Simulation summary

[PET-MAD-S 1.6 (machine-learned potential)] Al2GaAsN4 (space group #121): lowest Γ-point phonon frequency excluding acoustic modes (imaginary reported as negative) = 91.70 1/cm
[r2SCAN] ordered Ti0.5Hf0.5C (space group #141): lowest Γ-point phonon frequency excluding acoustic modes (imaginary reported as negative) = 172.0 1/cm
[PET-OMat-S (machine-learned potential)] TiWVC (titanium tungsten vanadium carbide) (space group #186): lowest Γ-point phonon frequency excluding acoustic modes (imaginary reported as negative) = -42.95 1/cm
[RPBE] hexagonal diamond elemental silicon (space group #194), +0.75% shear strain between [1-100] and [11-20]: lowest Γ-point phonon frequency excluding acoustic modes (imaginary reported as negative) = 106.2 1/cm
[PET-MAD-S 1.6 (machine-learned potential)] LuScInN3 (lutetium scandium indium nitride) (space group #107): lowest Γ-point phonon frequency excluding acoustic modes (imaginary reported as negative) = 115.3 1/cm, lattice thermal conductivity (κxx + κyy + κzz)/3 at room temperature = 13.73 W m-1 K-1, κph(300 K) perpendicular to the c axis = 15.31 W m-1 K-1, phonon thermal conductivity along the c-axis at room temperature = 10.57 W m-1 K-1, isotopically pure lattice thermal conductivity κ_pure at room temperature, averaged over x, y and z = 13.74 W m-1 K-1
[PBEsol] ε-iron monosilicide, at 4.5 GPa: lowest Γ-point phonon frequency excluding acoustic modes (imaginary reported as negative) = 216.9 1/cm, lattice thermal conductivity (κxx + κyy + κzz)/3 at room temperature = 26.36 W m-1 K-1, isotopically pure lattice thermal conductivity κ_pure at room temperature, averaged over x, y and z = 27.03 W m-1 K-1 [measured: FeSi (P213) at ambient pressure: thermal conductivity = 10.1 W/(m K) (293 K)]
[PBE] LiInO2 (space group I41/amd): lowest Γ-point phonon frequency excluding acoustic modes (imaginary reported as negative) = 136.2 1/cm
[PBEsol] hexagonal lanthanum oxysulphide (space group #164): lowest Γ-point phonon frequency excluding acoustic modes (imaginary reported as negative) = 105.8 1/cm, lattice thermal conductivity (κxx + κyy + κzz)/3 at room temperature = 11.59 W m-1 K-1, κph(300 K) perpendicular to the c axis = 12.80 W m-1 K-1, phonon thermal conductivity along the c-axis at room temperature = 9.161 W m-1 K-1, isotopically pure lattice thermal conductivity κ_pure at room temperature, averaged over x, y and z = 11.61 W m-1 K-1 [measured: thermal conductivity = 0.05 W/(cm K) (hexagonal, single crystal)]
[Tersoff (force field)] GeSi2 (space group #156): lowest Γ-point phonon frequency excluding acoustic modes (imaginary reported as negative) = 106.5 1/cm
[PBEsol] LiBSiO4 (space group #82), +1.6% biaxial strain in the (001) plane: lowest Γ-point phonon frequency excluding acoustic modes (imaginary reported as negative) = 254.0 1/cm, lattice thermal conductivity (κxx + κyy + κzz)/3 at room temperature = 19.48 W m-1 K-1, κph(300 K) perpendicular to the c axis = 20.56 W m-1 K-1, phonon thermal conductivity along the c-axis at room temperature = 17.32 W m-1 K-1, isotopically pure lattice thermal conductivity κ_pure at room temperature, averaged over x, y and z = 19.82 W m-1 K-1
[r2SCAN] Ta-W-Nb-Ru compound TaWNbRu (space group #216): lowest Γ-point phonon frequency excluding acoustic modes (imaginary reported as negative) = 150.1 1/cm, electron mean free path λ (300 K) = 16.11 nm
[PET-OMat-S (machine-learned potential)] LuPdSb (lutetium palladium antimonide) (space group #216), on the lattice of LuNiSb: lowest Γ-point phonon frequency excluding acoustic modes (imaginary reported as negative) = 168.1 1/cm
[PBEsol] greenockite (cadmium monosulfide): lowest Γ-point phonon frequency excluding acoustic modes (imaginary reported as negative) = 41.81 1/cm, lattice thermal conductivity (κxx + κyy + κzz)/3 at room temperature = 14.53 W m-1 K-1, phonon thermal conductivity along the c-axis at room temperature = 14.92 W m-1 K-1 [measured: thermal conductivity = 20 W/(m K) (283 K, handbook value), thermal conductivity = 0.2 W/(cm K) (wurtzite, along c)]
[r2SCAN] Rh-Cu-Al compound RhCuAl (space group #216): lowest Γ-point phonon frequency excluding acoustic modes (imaginary reported as negative) = 190.6 1/cm, dimensionless electron–phonon coupling λel-ph = 0.633, electron mean free path λ (300 K) = 5.214 nm
[LDA] SnZn3O4 (space group C2/m): lowest Γ-point phonon frequency excluding acoustic modes (imaginary reported as negative) = -91.96 1/cm
[PBEsol] K2NiF4-type distrontium titanate, -3% biaxial strain in the (001) plane: lowest Γ-point phonon frequency excluding acoustic modes (imaginary reported as negative) = 127.9 1/cm